Calculated properties

Compound & Symmetry & System & Functional & Result & experiment \\
\hline
CaSc & P4/nmm, no. 129 & - & r²SCAN & E$_{hull}$ 132 meV per atom; atomisation energy per atom 2.92 eV/atom; D(E$_F$) 0.87 per eV per atom; bare linear specific-heat coefficient γ$_b$ 4.12 mJ/(mol K²); density 2.15 g cm⁻³ & - \\
CaY$_2$Cu$_9$ & R$\bar{3}$m, no. 166 & - & r²SCAN & E$_{hull}$ 40 meV per atom; atomisation energy per atom 3.93 eV/atom; D(E$_F$) 0.57 per eV per atom; bare linear specific-heat coefficient γ$_b$ 16.2 mJ/(mol K²); density 6.98 g cm⁻³ & - \\
Ca2Ni2O5 & P4/mmm & - & PBEsol+DMFT & electronic heat capacity coefficient 23.670 mJ/(mol K²) & - \\
ordered W$_{0.25}$Mo$_{0.75}$ & R$\bar{3}$m, no. 166 & - & r²SCAN & phonon entropy S$_{ph}$(50 K) 1.4 J/(mol K); phonon entropy S$_{ph}$(100 K) 7.7 J/(mol K); phonon entropy S$_{ph}$(200 K) 20.3 J/(mol K); phonon entropy S$_{ph}$(298 K) 29.2 J/(mol K); phonon entropy S$_{ph}$(600 K) 46.0 J/(mol K); phonon entropy S$_{ph}$(1000 K) 58.6 J/(mol K) & - \\
Zr5Al2C3 & R-3m & temperature: 300 & PET-OMAD, anharmonic (SCPH), at 300 K, on a structure that the potential relaxed and DFT didn't & SCPH atomic volume at room temperature using a machine learning interatomic potential 16.28 A^3/atom; lattice vibrational entropy at room temperature (SCPH, ML force field) 226 J/(mol K) & - \\
Ag$_3$Sb & Pmmn, no. 59 & - & r²SCAN & phonon entropy S$_{ph}$(50 K) 42.4 J/(mol K); phonon entropy S$_{ph}$(100 K) 96.0 J/(mol K); phonon entropy S$_{ph}$(200 K) 160.8 J/(mol K); phonon entropy S$_{ph}$(298 K) 199.6 J/(mol K); phonon entropy S$_{ph}$(600 K) 268.8 J/(mol K); phonon entropy S$_{ph}$(1000 K) 319.6 J/(mol K) & standard entropy 195.9 J/(mol K) (extrapolated from 350–500 K, at 298 K, by a solid-state galvanic cell) \\
Hf2CoSb & P21/m & - & PBEsol+DMFT & electronic heat capacity coefficient 6.688 mJ/(mol K²) & - \\
La$_2$NiCu$_2$ & C2/m, no. 12 & - & r²SCAN & E$_{hull}$ 7 meV per atom; atomisation energy per atom 4.28 eV/atom; D(E$_F$) 0.55 per eV per atom; bare linear specific-heat coefficient γ$_b$ 6.55 mJ/(mol K²); density 7.03 g cm⁻³ & - \\
Ta$_4$Co$_2$N & Fd$\bar{3}$m, no. 227 & - & r²SCAN & phonon entropy S$_{ph}$(50 K) 16.1 J/(mol K); phonon entropy S$_{ph}$(100 K) 64.4 J/(mol K); phonon entropy S$_{ph}$(200 K) 148.4 J/(mol K); phonon entropy S$_{ph}$(298 K) 207.9 J/(mol K); phonon entropy S$_{ph}$(600 K) 322.0 J/(mol K); phonon entropy S$_{ph}$(1000 K) 409.5 J/(mol K) & - \\
Ca3AgIn2 & Cmmm & - & r²SCAN & E$_{hull}$ 15 meV per atom; atomisation energy per atom 2.80 eV/atom; D(E$_F$) 0.52 per eV per atom; bare linear specific-heat coefficient γ$_b$ 7.38 mJ/(mol K²); density 4.66 g cm⁻³ & - \\
Hf2Mo & I4/mmm & - & r²SCAN & E$_{hull}$ 87 meV per atom; atomisation energy per atom 6.11 eV/atom; D(E$_F$) 1.09 per eV per atom; bare linear specific-heat coefficient γ$_b$ 7.71 mJ/(mol K²); density 12.61 g cm⁻³; formation energy per atom including spin-orbit coupling 0.000 eV/atom & - \\
TaReSi & Ima2, no. 46 & - & r2SCAN+DMFT at 600 K with a fixed double counting, paramagnetic & E$_g$ (DMFT, paramagnetic) 0.0 eV; DMFT mass enhancement 1/Z 1.07; DMFT electronic specific heat coefficient per formula unit 1.6 mJ/(mol K²); DMFT local moment μ$_{loc}$ (instantaneous) 1.661 Bohr magnetons; long-time local moment from DMFT 0.06 Bohr magnetons & band gap 0 eV (a metal, no gap), Sommerfeld coefficient 5.37 mJ/(mol K²) (below 15 K, from the heat capacity, on a polycrystal) \\
Ti$_2$Ni & I4/mcm, no. 140 & - & r²SCAN & E$_{hull}$ 10 meV per atom; atomisation energy per atom 4.94 eV/atom; D(E$_F$) 0.97 per eV per atom; bare linear specific-heat coefficient γ$_b$ 6.90 mJ/(mol K²); density 5.72 g cm⁻³ & - \\
CaSnS3 & R-3 & - & r²SCAN & C$_V$ at 50 K 28.0 J/(mol K); C$_V$ at 100 K 68.0 J/(mol K); C$_V$ at 200 K 103.5 J/(mol K); C$_V$ at 298 K 114.5 J/(mol K); C$_V$ at 600 K 122.0 J/(mol K); C$_V$ at 1000 K 123.5 J/(mol K) & - \\
NbCoSi & Pnma, no. 62 & - & r²SCAN & E$_{hull}$ 0.0 meV per atom; atomisation energy per atom 5.97 eV/atom; D(E$_F$) 0.25 per eV per atom; bare linear specific-heat coefficient γ$_b$ 1.77 mJ/(mol K²); density 7.55 g cm⁻³ & - \\
La$_2$AgAu$_4$Al$_3$ & P$\bar{4}$m2, no. 115 & - & r²SCAN & E$_{hull}$ 53 meV per atom; atomisation energy per atom 4.22 eV/atom; D(E$_F$) 0.53 per eV per atom; bare linear specific-heat coefficient γ$_b$ 12.6 mJ/(mol K²); density 9.77 g cm⁻³; formation energy per atom including spin-orbit coupling -0.729 eV/atom & - \\
beta-hafnium nitride bromide (HfNBr) & - & - & r2SCAN+rVV10 & phonon entropy S$_{ph}$(50 K) 7.2 J/(mol K); phonon entropy S$_{ph}$(100 K) 26.1 J/(mol K); phonon entropy S$_{ph}$(200 K) 57.3 J/(mol K); phonon entropy S$_{ph}$(298 K) 80.1 J/(mol K); phonon entropy S$_{ph}$(600 K) 126.9 J/(mol K); phonon entropy S$_{ph}$(1000 K) 163.5 J/(mol K) & - \\
γ′-trinickel aluminide (Ni3Al) & Pm$\bar{3}$m, no. 221 & - & r²SCAN & phonon entropy S$_{ph}$(50 K) 3.6 J/(mol K); phonon entropy S$_{ph}$(100 K) 22.4 J/(mol K); phonon entropy S$_{ph}$(200 K) 66.4 J/(mol K); phonon entropy S$_{ph}$(298 K) 100.0 J/(mol K); phonon entropy S$_{ph}$(600 K) 166.0 J/(mol K); phonon entropy S$_{ph}$(1000 K) 216.0 J/(mol K) & standard entropy 27.2 cal/(mol K) (AuCu3 type, 298 K) \\
Ag$_2$MnSnTe$_4$ & I$\bar{4}$2m, no. 121 & - & r2SCAN+rVV10 & phonon entropy S$_{ph}$(50 K) 85.6 J/(mol K); phonon entropy S$_{ph}$(100 K) 177.6 J/(mol K); phonon entropy S$_{ph}$(200 K) 299.2 J/(mol K); phonon entropy S$_{ph}$(298 K) 376.0 J/(mol K); phonon entropy S$_{ph}$(600 K) 513.6 J/(mol K); phonon entropy S$_{ph}$(1000 K) 615.2 J/(mol K) & - \\
SnMoS2Te2 & P-6m2 & - & PBEsol+DMFT & electronic heat capacity coefficient 2.352 mJ/(mol K²) & - \\
beta-MgMoO4 & C2/m & - & harmonic phonons in HSE06 (as a correction to r2SCAN's) & S$_{vib}$ (298 K, HSE06) 116.4 J/(mol K); lattice heat capacity at 298 K from HSE06 harmonic phonons 109.2 J/(mol K); upper-to-lower edge frequency ratio of the lowest phonon band gap (HSE06, 1 if no gap) 1.51; highest Γ-point phonon frequency without LO-TO splitting (HSE06) 1018 1/cm; minimum phonon frequency ω$_{min}$ from the HSE06 hybrid functional (negative if imaginary, otherwise 0) 0 1/cm; lowest HSE06 optical phonon frequency at Γ (negative if imaginary) 51 1/cm & standard entropy 29 cal/(mol K) (298 K), heat capacity 110.9 J/(mol K) (296.39 K) \\
CaNiSi$_2$ & P6$_3$/mmc, no. 194 & - & r²SCAN & E$_{hull}$ 14 meV per atom; atomisation energy per atom 4.62 eV/atom; D(E$_F$) 0.30 per eV per atom; bare linear specific-heat coefficient γ$_b$ 2.84 mJ/(mol K²); density 3.73 g cm⁻³ & - \\
Cs$_2$NaMoBr$_6$ & Fm$\bar{3}$m, no. 225 & - & r2SCAN+U+rVV10 & C$_V$ at 50 K 145 J/(mol K); C$_V$ at 100 K 204 J/(mol K); C$_V$ at 200 K 235 J/(mol K); C$_V$ at 298 K 243 J/(mol K); C$_V$ at 600 K 248 J/(mol K); C$_V$ at 1000 K 249 J/(mol K) & - \\
Zr$_3$Co$_2$Zn$_3$ & P$\bar{6}$2m, no. 189 & - & r²SCAN & E$_{hull}$ 63 meV per atom; atomisation energy per atom 4.14 eV/atom; D(E$_F$) 0.69 per eV per atom; bare linear specific-heat coefficient γ$_b$ 12.96 mJ/(mol K²); density 7.33 g cm⁻³ & - \\
Nb$_2$SnVS$_8$ & Pmm2, no. 25 & - & PBEsol+DMFT & electronic heat capacity coefficient 33.52 mJ/(mol K²) & - \\
Mn$_6$FeGaC$_2$ & Fm$\bar{3}$m, no. 225 & - & PBEsol+DMFT & electronic heat capacity coefficient 125.2 mJ/(mol K²) & - \\
Sr$_5$CaO$_6$ & C2/m, no. 12 & - & r²SCAN & C$_V$ at 50 K 49 J/(mol K); C$_V$ at 100 K 142 J/(mol K); C$_V$ at 200 K 234 J/(mol K); C$_V$ at 298 K 266 J/(mol K); C$_V$ at 600 K 290 J/(mol K); C$_V$ at 1000 K 296 J/(mol K) & - \\
CaRh2 & Fd-3m & - & r²SCAN & E$_{hull}$ 7 meV per atom; atomisation energy per atom 4.76 eV/atom; D(E$_F$) 1.13 per eV per atom; bare linear specific-heat coefficient γ$_b$ 8.01 mJ/(mol K²); density 7.74 g cm⁻³ & - \\
Sc$_2$Co$_2$Cu & P4/mbm, no. 127 & - & r²SCAN & E$_{hull}$ 174 meV per atom; atomisation energy per atom 4.39 eV/atom; D(E$_F$) 0.65 per eV per atom; bare linear specific-heat coefficient γ$_b$ 7.60 mJ/(mol K²); density 5.83 g cm⁻³ & - \\
Sc$_2$NiIn & P4/mmm, no. 123 & - & PBEsol+DMFT & electronic heat capacity coefficient 5.848 mJ/(mol K²) & - \\
CaAgAuGa$_2$ & Imm2, no. 44 & - & r²SCAN & E$_{hull}$ 63 meV per atom; atomisation energy per atom 3.26 eV/atom; D(E$_F$) 0.47 per eV per atom; bare linear specific-heat coefficient γ$_b$ 5.55 mJ/(mol K²); density 7.84 g cm⁻³; formation energy per atom including spin-orbit coupling -0.458 eV/atom & - \\
Zr3Cu4Ga2 & C2/m & - & r²SCAN & E$_{hull}$ 59 meV per atom; atomisation energy per atom 4.62 eV/atom; D(E$_F$) 0.60 per eV per atom; bare linear specific-heat coefficient γ$_b$ 12.60 mJ/(mol K²); density 7.62 g cm⁻³ & - \\